Simulation summary

## orthorhombic HfSeH₂ (space group Pmn2₁)
PET-OMAD-S (machine-learned potential) results
remark: without LO-TO splitting
highest zone-center phonon frequency: 1403 cm-1

## MnInF3 (space group P-1)
r²SCAN+U+rVV10 results
remark: without LO-TO splitting
highest zone-center phonon frequency: 376 cm-1

## wurtzite CdSe, (101̄0) in-plane biaxial strain of +2%
LDA results
remark: without LO-TO splitting
highest zone-center phonon frequency: 184 cm-1

## A-type Pr₂O₃
r²SCAN results
remark: without LO-TO splitting
highest zone-center phonon frequency: 455 cm-1
lab value: highest zone-centre phonon = 413 cm⁻¹ (single crystal, Raman spectroscopy)

## Na2LiAlI4 (space group I4/mmm)
HISS+SOC results
remark: without LO-TO splitting
highest zone-center phonon frequency: 215 cm-1

## SrIn2SnO6 (space group R-3)
PBEsol results
remark: without LO-TO splitting
highest zone-center phonon frequency: 556 cm-1

## Cu5In (space group C2/m)
PET-OMat-S (machine-learned potential) results
remark: without LO-TO splitting
highest zone-center phonon frequency: 227 cm-1

## CoPt4Ni (space group P4/mmm), +1.5% uniaxial strain along [100]
r²SCAN results
remark: without LO-TO splitting
highest zone-center phonon frequency: 248 cm-1

## cubic Mg₄P₆N₁₂Te (space group I4̄3m)
r²SCAN results
remark: without LO-TO splitting
highest zone-center phonon frequency: 1178 cm-1

## SrHOI (space group P63mc), -1% biaxial strain in the (0001) plane
r²SCAN results
remark: without LO-TO splitting
highest zone-center phonon frequency: 3716 cm-1

## half-Heusler TiPdGe, (110) in-plane biaxial strain of +1.5%
PET-OMat-S (machine-learned potential) results
remark: without LO-TO splitting
highest zone-center phonon frequency: 239 cm-1

## rhombohedral Hf₂NiAl₃ (space group R3̄m)
LDA results
remark: without LO-TO splitting
highest zone-center phonon frequency: 498 cm-1

## orthorhombic RuGe₂ (space group Pnnm), fixed PtGe₂ cell
PET-OMat-S (machine-learned potential) results
remark: without LO-TO splitting
highest zone-center phonon frequency: 331 cm-1

## Ta2W2Nb (space group I4mm)
HSE06 results
remark: without LO-TO splitting
highest zone-center phonon frequency: 226 cm-1

## Na4Au2PSb (space group Amm2)
r²SCAN results
remark: without LO-TO splitting
highest zone-center phonon frequency: 319 cm-1

## trigonal Cd₆SSe₄Te (space group P3m1)
r²SCAN results
remark: without LO-TO splitting
highest zone-center phonon frequency: 275 cm-1

## rhombohedral Hg₃Zn₂S₅ (space group R3m)
MACE-MPA-0+D3(BJ) (machine-learned potential) results
remark: without LO-TO splitting
highest zone-center phonon frequency: 320 cm-1

## Ta₂AlC MAX phase
r²SCAN results
remark: without LO-TO splitting
highest zone-center phonon frequency: 666 cm-1

## cubic FeCo₂Ga (space group Fm3̄m), (001) in-plane biaxial strain of +1.6%
PET-OMat-S (machine-learned potential) results
remark: without LO-TO splitting
highest zone-center phonon frequency: 246 cm-1

## ε-MoO₃
r²SCAN+rVV10 results
remark: without LO-TO splitting
highest zone-center phonon frequency: 1047 cm-1
lab value: MoO3 (Pnma): highest zone-centre phonon = 996 cm⁻¹ (298 K, b_u Mo-O1 stretch, infrared spectroscopy)

## rhombohedral BaSrBiAsO₆ (space group R3)
PBEsol results
remark: without LO-TO splitting
highest zone-center phonon frequency: 662 cm-1

## trigonal HfSnPtS₆ (space group P3m1)
r²SCAN+rVV10 results
remark: without LO-TO splitting
highest zone-center phonon frequency: 367 cm-1

## L12-ordered NiPt₃
PBEsol results
remark: without LO-TO splitting
highest zone-center phonon frequency: 213 cm-1

## rhombohedral CdZn₄SeTe₄ (space group R3m), +2.4% equibiaxial strain in (101̄0), other strain components zero
PET-MAD-S 1.6 (machine-learned potential) results
remark: without LO-TO splitting
highest zone-center phonon frequency: 208 cm-1

## orthorhombic Sn₄SSe₃ (space group Pmmm), fixed Pb₄SSe₃ cell
HSE06 results
remark: without LO-TO splitting
highest zone-center phonon frequency: 160 cm-1

## tetragonal In₂SnS (space group I4̄2d), +1.5% strain applied along the [110] axis
PBEsol results
remark: without LO-TO splitting
highest zone-center phonon frequency: 226 cm-1

## trigonal Ba₃HfZrTiO₉ (space group P3m1), (0001) in-plane biaxial strain of +2%
PBEsol results
remark: without LO-TO splitting
highest zone-center phonon frequency: 754 cm-1

## Ca2ZnWN4 (space group Pmn21)
r²SCAN results
remark: without LO-TO splitting
highest zone-center phonon frequency: 915 cm-1

## Mo2GeSi3 (space group P4/mmm)
PET-OMAD-S (machine-learned potential) results
remark: without LO-TO splitting
highest zone-center phonon frequency: 408 cm-1

## vacancy-ordered double perovskite Cs₂PtBr₆ (space group Fm3̄m)
r²SCAN+rVV10 results
remark: without LO-TO splitting
highest zone-center phonon frequency: 228 cm-1

## MgGaO(BO3) (space group Pnma)
r²SCAN results
remark: without LO-TO splitting
highest zone-center phonon frequency: 1462 cm-1

## rhombohedral RbLi₂SbBr₆ (space group R3̄), +1.6% equibiaxial strain in (0001), other strain components zero
PET-MAD-S 1.6 (machine-learned potential) results
remark: without LO-TO splitting
highest zone-center phonon frequency: 241 cm-1